Computed values

1. LiLaVO4 (space group P4/nmm, #129): r²SCAN+U largest local moment 0.70 Bohr magnetons, μ0M 0.00 T, magnetic energy difference ΔE = E_other − EFM (lowest-energy other order) -63 meV per magnetic atom
2. RaBa3Ta2O9 (space group P321, #150): PBEsol net spin moment 0.00 μ_B/atom
3. omega-phase titanium: r2SCAN lowest zone-centre optic mode frequency (negative when imaginary) 154.8 1/cm, e-ph resistivity at room temperature (I ∥ ab) 57.99 μΩ cm, phonon-limited resistivity along the c axis at room temperature 54.94 μΩ cm, electron-phonon interaction constant lambda 0.371, electronic mean free path at room temperature 3.782 nm [expt.: Ti (P63/mmc): resistivity = 45.35 μΩ cm (single crystal, in the basal plane, 273 K), electron–phonon coupling constant = 0.38 (empirical, from tunnelling, Tc and specific heat); Ti (hexagonal, P63/mmc): resistivity = 48 μΩ cm (single crystal, along c, 298 K)]
4. trigonal tellurium, -1% (10-10) biaxial strain: PBE+D3(BJ) strain energy 1.619 meV per atom, avg. in-plane stress (+ = tension) -0.717 GPa
5. L12 Zr3Al: EAM (force field) mean atomic volume 22.4 Å³ per atom [expt.: volume = 21.18 Å³/atom (diffraction)]
6. GaAlN2 (space group P3m1, #156): GW (G0W0 from LDA) calculated Eg 4.12 eV
7. kyanite (Al2SiO5) (space group P-1, #2), neutral Al vacancy (V_Al) (site 4 of 4), supercell of 32 atoms: HSEsol calculated largest Eg near the Fermi energy 5.226 eV, calculated E_LUMO − E_HOMO 1.069 eV, total spin moment ms of the cell 3 Bohr magnetons, maximum local spin moment 0.657 Bohr magnetons [expt.: undoped Al2SiO5 (kyanite, P-1): band gap = 9.4 eV (300 K, normal-incidence specular reflectance)]
8. double perovskite strontium aluminum niobate: r²SCAN+rVV10 EST(h⁺) 0.20 eV, energy of the self-trapped hole level above the valence band maximum 0.93 eV
9. ReZn (space group P-6m2, #187): PBEsol formation energy 0.01 eV atom⁻¹
10. Mg2CdMoO6 (space group R3, #146): r2SCAN calculated Eg 2.61 eV
11. Ga2CS (space group Cm), Zn substituting for Ga (3-fold site), under +3.6% of biaxial strain in the (10-10) plane (on the ordered crystal's own axes), 1 in 16: PBEsol (remark: doubtful) calculated largest Eg near the Fermi energy 0.626 eV
12. copper indium sulfide (space group R-3m, #166): PBE (remark: doubtful) directionally averaged hole effective mass (harmonic mean) 0.788 m₀ [expt.: CuInS2 (roquesite, I-42d): hole mass = 1.3 m_e (Hall effect)]
13. SiGe (space group P3m1, #156), at 2 GPa: PBEsol calculated minimum direct band gap 0.308 eV
14. Cs3GdI6 (space group R-3, #148): PBE ρ_calc 3.54 g/cc, signed distance to the hull of all other phases (positive above) 21 meV per atom, atomisation energy per atom 2.91 eV atom⁻¹
15. MgBeTe2 (space group I-42d, #122), substitutional Sb impurity at the Te site (Sb_Te): the study of a defect (r²SCAN+rVV10, against HSE06's band edges) defect formation energy at mid-gap under the most favorable growth conditions 0.85 eV
16. α-beryllium sulfate: PBEsol shear modulus (VRH average) 33.10 GPa, Hill Young's modulus EH 73.90 GPa, elastic stiffness constant C11 80.79 GPa, elastic stiffness constant C12 -21.64 GPa, elastic stiffness constant C13 25.59 GPa
17. potassium tetrafluoroborate (space group P21/m, #11): r2SCAN mean atomic volume 13.6 Å³ per atom [expt.: KBF4 (Pnma): volume = 13.90 Å³/atom (diffraction)]
18. cubic boron phosphide, at 3 GPa: PBEsol a-axis lattice constant 4.495 Å, ρ_calc 3.055 g/cc, average nearest-neighbor distance ⟨dNN⟩ 1.947 Å, shortest B nearest-neighbour distance 1.947 Å, d_max from B to its first coordination shell 1.947 Å, ΔV/V0 -1.702 % [expt.: BP (F-43m) at ambient pressure: a = 4.538 Å; BP (cubic, F-43m) at ambient pressure: density = 2.97 g/cm³ (theoretical density)]
19. BeCdSSe (space group P3m1, #156): PBEsol (remark: without LO-TO splitting) maximum zone-center phonon frequency (no LO-TO splitting) 515 1/cm
20. HgZn3S4 (space group P3m1, #156), -0.75% (0001) biaxial strain: HSE06@PBE calculated Eg 1.71 eV
21. NaBaTl7 (space group P-6m2), wavelength: 633, thickness: 10: r2SCAN color coordinate b* 0.00, chroma in the L*a*b* color space 1, fraction of incident solar radiation absorbed by a flat surface 27 %, T_vis (daylight, 10 nm thick film) 19 %, photon-energy span of the hyperbolic band 0.00 eV, reflectance contrast between polarisations at 633 nm 5 points
22. LaAuSb2 (space group P4/nmm, #129): PET-OMAD-S (machine-learned potential) mean atomic volume 25.3 Å³ per atom [expt.: volume = 25.66 Å³/atom (diffraction)]
23. Ta3AlC2 (space group P63/mmc, #194), +1% [0001] uniaxial strain: r2SCAN mean atomic volume 13.3 Å³ per atom [expt.: unstrained Ta3AlC2 (P63/mmc): volume = 13.18 Å³/atom (293 K, diffraction)]
24. Zr2HIBr5 (space group Pm, #6): r2SCAN transport spin polarization (negative if minority spins dominate) 0.0 %, smallest principal value of the plasma frequency tensor 0.17 eV, ħω_p,max (r2SCAN) 3.04 eV, ρλ 81.6 10⁻¹⁶ Ω m², ρλ along the best axis 27.4 10⁻¹⁶ Ω m², rms Fermi velocity 5.15 10⁵ m/s